Compound, Symmetry, System, Functional, Remark, Result, lab value
Tl2BrCl, Fm-3m, -, r2SCAN+rVV10 shifted to the HSE06 gap, -, "direct contribution to the absorption coefficient at 589 nm 0.00 per μm; ideal solar cell efficiency η (thickness L = 0.5 μm, direct absorption) 11.2 %", -
ZnIn2Sn, P4/mmm, -, r²SCAN, -, plasma energy ħω_p 10.25 eV; Fermi-surface rms average of vF 15.1 ×10⁵ m/s; ρ0 × λ 7.40 ×10⁻¹⁶ Ω m²; smallest principal plasma frequency 9.28 eV; largest principal plasma frequency 10.70 eV; resistivity × MFP along the best axis 6.77 ×10⁻¹⁶ Ω m², -
Ba3Sr8Ca, P-31m, -, r²SCAN, -, G 6.2 GPa; elastic modulus 15.7 GPa; Poisson's ratio σ 0.26; mass density 2.75 g cm⁻³; bulk modulus of elasticity 11.1 GPa; universal anisotropy factor AU 0.75, -
RbCa2TaO5, "Immm, no. 71", -, LDA, -, average ε∞ 4.109; direction-averaged n(0) 2.027, -
Gd2Ag2SeS3, Cm, -, r²SCAN, -, mean Ag Bader volume 20.7 Å^3; mean Gd Bader volume 16.7 Å^3; mean Se Bader volume 29.6 Å^3; mean S Bader volume 26.8 Å^3, -
RbSrZnCl5, "C2/c, no. 15", -, r2SCAN+rVV10, -, Zn–Cl nearest-neighbor distance 2.27 Å; Sr–Cl nearest-neighbor distance 2.75 Å; Rb–Cl nearest-neighbor distance 3.11 Å, -
PrAuSn, "P6_3/mmc, no. 194", -, r²SCAN, -, g(EF) 0.35 per eV per atom, -
I4/mmm CaO2(001) on P4/mmm K2PtCl4(001), -, -, r2SCAN+rVV10, -, work of separation (WoS) 0.231 J/m2; shortest nearest-neighbor distance across the interface 2.59 Å; interfacial dipole energy 1.41 eV, -
Cd4BeS5, "I-4, no. 82", Li on the Be site, DD-RSH-CAM, -, E(+/-) - E_VBM 0.83 eV; E_CBM - E(+/-) 2.31 eV, -
Cu3Au-type NbIr3 (110) on cubic GaAs (110), -, -, r2SCAN+rVV10, -, shortest nearest-neighbor distance across the interface 2.31 Å; interfacial dipole energy -0.02 eV, -
Nb6Cr5Ni, "Immm, no. 71", uniaxial strain ε = -1.2% along [001], MACE-MPA-0 (machine-learned potential), -, strain-induced change in total energy 0.775 meV atom⁻¹; uniaxial stress σ (positive in tension) -1.384 GPa, -
MgCoBO4, Pnma, -, r2SCAN+U, -, energy above the convex hull 0.0 meV atom⁻¹; mass density 4.35 g cm⁻³, -
Ga2B2P3Sb, R3m, +1.5% biaxial strain in the (0001) plane, MACE-MPA-0 (machine-learned potential), -, average volume per atom 18.3 Å³/atom, -
Ca5P8, "C2/m, no. 12", "O on the P site, 4i site at (0.28, 0, 0.74)", HSE, -, E(+/-) - E_VBM 1.43 eV; E_CBM - E(+/-) 0.45 eV, -
hexagonal TaSi2 (10-10) on ReO3-type ScF3 (110), -, -, r2SCAN+rVV10, this method failed a lab check: work of separation, work of separation (WoS) 1.08 J/m2, -
Rh3Sn7, "Im-3m, no. 229", -, r²SCAN, -, elastic constant C11 190 GPa; elastic constant C12 70.8 GPa; elastic constant C44 43.6 GPa, -
CoIrGe4, "P4/mmm, no. 123", -, r²SCAN, -, average volume per atom 15.9 Å³/atom, -
Ti4O7, P-1, -, "PET-OMATPES (a learned potential that was trained on r2SCAN), at its own relaxed structure and not DFT's", -, average volume per atom 10.6 Å³/atom, volume = 10.56 Å³/atom (diffraction)
Na2CaSnCl6, "R3, no. 146", -, HSE, -, frequency of the lowest Γ-point optical mode (negative values denote imaginary frequencies) 73.24 1/cm, -
Cr4Al3, "I4/mmm, no. 139", -, r²SCAN, "metallic, and in good metals electrons carry most of the heat", bulk-to-shear modulus ratio 1.02; longitudinal sound velocity vL 7.01 km s⁻¹; vt 4.57 km s⁻¹; Debye-averaged speed of sound 5.01 km s⁻¹; Debye temperature θD 626 K; minimum phonon thermal conductivity 1.6 W m⁻¹ K⁻¹, -
Ca2Zn3Ga4Al, P-4m2, -, r²SCAN, -, mean Ca Bader volume 14.3 Å^3; mean Zn Bader volume 18.8 Å^3; mean Ga Bader volume 22.9 Å^3; mean Al Bader volume 12.1 Å^3, -
Li2Ca3Br8, "Cmce, no. 64", -, r2SCAN+rVV10, -, effective mass of electrons 1.10 m0, -
Ta2VRu, "Fm-3m, no. 225", -, r²SCAN, -, site-resolved magnetic moment (Ta) -0.10 Bohr magnetons; site-resolved magnetic moment (V) 0.91 Bohr magnetons; site-resolved magnetic moment (Ru) 0.09 Bohr magnetons, -
CaHOF, "R3m, no. 160", +1.6% biaxial strain parallel to (0001), WC, -, average volume per atom 13.7 Å³/atom, -